Computed values

SrRhBi3 (#107) | r²SCAN | density 9.17 g/cm³ | energy above competing phases 147 meV/atom | cohesive energy 3.21 eV/atom | states at Fermi level 0.70 per eV per atom
TiV2Cl6 (#34) | r2SCAN+U+rVV10 (remark: the magnetic order is undecided) | largest atomic moment 2.50 μB | magnetisation 0.24 T | lead of parallel spins over the best other order -89 meV per magnetic atom
silver(I) nitrate (#167) | HSE06 | calculated least direct gap 3.46 eV
InPd2Sb (#187), on the lattice of InCu2Sb | optB88-vdW | density of states within about 0.2 eV of the Fermi level 0.456 states/eV per atom | mean Fermi velocity 8.304 10⁵ m/s
TiMoN (P3m1) | PET-OMat-S (machine-learned potential) | elastic constant C44 70.49 GPa | Poisson's ratio (Hill average) 0.300 | longitudinal speed of sound in a polycrystal 7.128 km/s | transverse speed of sound in a polycrystal 3.808 km/s | elastic Debye temperature 548.6 K
Ba4P2O (Cmce) | r²SCAN | density 4.66 g/cm³ | energy above competing phases -15 meV/atom | cohesive energy 4.23 eV/atom
zinc-blende indium(III) phosphide (#216) | LDA | hole mass (harmonic mean over directions) 0.101 m_e [experimental value: hole mass 0.6 m_e (300 K)]
bradleyite (Na3Mg(CO3)(PO4)) | PBE0 | calculated least direct gap 7.22 eV | density 2.73 g/cm³ | energy above competing phases -27 meV/atom [experimental value: density 2.723 g/cm³ (bradleyite, calculated from X-ray cell)]
MgCdZn2S4 (P3m1) | PBEsol | static permittivity 9
Pd3Bi5Sb (#157) | r²SCAN | density 10.73 g/cm³ | cohesive energy 3.11 eV/atom | states at Fermi level 0.42 per eV per atom
MnCu6In (#166) | r²SCAN | largest atomic moment 3.95 μB | magnetisation 0.49 T | size of the spin polarisation at Fermi level 8 % | lead of parallel spins over the best other order 4 meV per magnetic atom
white tin (elemental tin), at 4 GPa | PW91 | resistivity times mean free path, ρλ (in the basal plane) 7.847 10⁻¹⁶ Ω m² | resistivity times mean free path, ρλ (along c) 9.355 10⁻¹⁶ Ω m²
YScSe4 (P4mm) | r2SCAN, from the Fermi surface | mean plasma frequency 5.38 eV
calcium sulphate (#88) | r²SCAN | volume 11 Å³ per atom [experimental value: CaSO4 (Cmcm): volume 12.73 Å³/atom (diffraction)]
WOsSn (#216) | HSE06 | calculated least direct gap 1.34 eV
zirconium diphosphide (#62) | r2SCAN+rVV10 | highest plasma frequency 2.63 eV | ratio of the highest to the middle plasma frequency 1.1